Calculated properties

When MgTe (F-43m) is measured, the band gap is 3.6 eV. With HISS, we obtain for MgTe (F-43m) a calculated Eg (HISS) of 3.72 eV and a calculated Eg^dir − Eg (HISS) of 0.00 eV.